Simulation summary

At the r2SCAN+rVV10 level, Sr2Co3 (space group P-3m1) shows a minimum Co–Co interatomic distance of 2.36 angstrom and a Sr–Co nearest-neighbor distance of 2.87 angstrom.
According to BLYP, AlB2-type TiB2 (space group P6/mmm) (+1.2% uniaxial strain along [11-20]) has a mean atomic volume of 8.9 Å3/atom. When unstrained TiB2 (P6/mmm) is measured, the volume is 8.55 Å³/atom (diffraction).
According to HSE06 + spin-orbit coupling, clinosafflorite (As2Co) has a σ/τ in the direction of maximum conductivity at zero doping and T = 300 K of 0.016 ×10¹⁸ per Ω m s, a σ/τ in the direction of maximum conductivity at zero doping and T = 600 K of 0.89 ×10¹⁸ per Ω m s, a σ/τ in the direction of maximum conductivity at zero doping and T = 900 K of 4.7 ×10¹⁸ per Ω m s, a second-largest principal value of intrinsic σ/τ at room temperature of 0.0082 ×10¹⁸ per Ω m s, a second-largest principal value of intrinsic σ/τ at 600 K of 0.42 ×10¹⁸ per Ω m s and a second-largest principal value of intrinsic σ/τ at 900 K of 2.2 ×10¹⁸ per Ω m s.
According to hybrid DFT (HSE06), a substitutional Y impurity at the Al site (Y_Al) in amorphous Al50N50 (remark: this method failed its lab check in oxides; a learned potential made the glass; the carrier often lies away from the defect) has a standard deviation of the thermodynamic transition level ε(+1/0) with respect to the VBM, over sites of 0.10 eV and a standard deviation of the thermodynamic transition level ε(0/-1) with respect to the VBM, over sites of 0.29 eV.
According to DFT (r2SCAN), Ga3Ru4Ta (space group No. 139) has a CO adsorption energy using the regularized-restored SCAN (r²SCAN) functional of -2.38 eV.
At the DFT (r2SCAN) level, AlAsCaO (space group No. 186) (remark: signs depend on the cell's orientation) shows an ionic part of the EO coefficient r13 of 1.17 pm/V, an ionic part of the EO coefficient r51 of 0.76 pm/V and an ionic part of the EO coefficient r33 of -0.58 pm/V.
According to DFT (r2SCAN), Ti8GeSb2 (space group C2/m) has a magnetic polarization J of 0.059 T and a spin polarisation at the Fermi level of -8 %.
At the DFT (r2SCAN) level, CFO3Y (space group No. 189) (remark: has imaginary modes; without LO-TO splitting) shows a top zone-centre optical mode of 1499 1/cm.
At the DFT-PBEsol level, AlPtRuZn (space group No. 216) shows a softest optical mode frequency at q = 0 (negative if unstable) of 170.7 1/cm, an electron-phonon coupling constant λ of 0.115 and a conduction-electron mean free path at room temperature of 30.69 nm.
At the DFT (r2SCAN) level, a (100)-oriented surface of AsInPd5 (space group No. 123) (outermost layer Pd3As, subsurface Pd2In) shows an E_vac − EF of 4.87 eV.
According to HSE06 + spin-orbit coupling, the junction between AlSb0.25As0.75 and In0.0625Al0.75Ga0.1875As, strained to InP (001) has a conduction band discontinuity ΔEc (positive if higher in In0.0625Al0.75Ga0.1875As) of 0.042 eV, a valence band discontinuity ΔEv (positive if higher in AlSb0.25As0.75) of 0.090 eV, a calculated band gap of AlSb0.25As0.75 of 1.500 eV and a calculated band gap of In0.0625Al0.75Ga0.1875As of 1.632 eV.
According to DFT (r2SCAN), CoGe2Y (space group No. 63) has a 11 component of the elastic stiffness tensor in Voigt notation of 173 GPa, a 12 component of the elastic stiffness tensor in Voigt notation of 75.9 GPa, a 13 component of the elastic stiffness tensor in Voigt notation of 63.2 GPa, a 22 component of the elastic stiffness tensor in Voigt notation of 193 GPa, a 23 component of the elastic stiffness tensor in Voigt notation of 104 GPa and a 33 component of the elastic stiffness tensor in Voigt notation of 188 GPa.
According to r2SCAN+rVV10, CuTeTl (space group No. 129) has a heat of formation of -0.15 eV per atom.
At the r2SCAN+rVV10 level, Ir2Pt (space group P-3m1) shows a shear modulus G of 172 GPa and a modulus of elasticity of 442 GPa.
At the DFT (r2SCAN) level, As4Cu6S9 (space group No. 1) shows a 24 component of the elastic stiffness tensor in Voigt notation of 0.8 GPa, a 25 component of the elastic stiffness tensor in Voigt notation of 0.2 GPa, a 26 component of the elastic stiffness tensor in Voigt notation of -9.5 GPa, a 34 component of the elastic stiffness tensor in Voigt notation of -0.2 GPa, a 35 component of the elastic stiffness tensor in Voigt notation of -0.4 GPa and a 36 component of the elastic stiffness tensor in Voigt notation of 9.5 GPa.
According to DFT (r2SCAN), CaLaCuAl (space group F-43m) has a La 5d electron count per atom (filled states) of 2.6, a normalized first moment of the occupied La 5d projected density of states about EF of -1.70 eV, a La 4f electron count per atom (filled states) of 0.1, a normalized first moment of the occupied La 4f projected density of states about EF of -1.01 eV, a Cu 3d electron count per atom (filled states) of 9.8 and a normalized first moment of the occupied Cu 3d projected density of states about EF of -2.55 eV.